Computed values

1. honeycomb Li$_2$IrO$_3$: B3LYP Ir spin magnetic moment m$_s$ 0.00 Bohr magnetons; vs lab value: ordered moment 0.4 μB (for Ir, 5.9 K, neutron powder diffraction)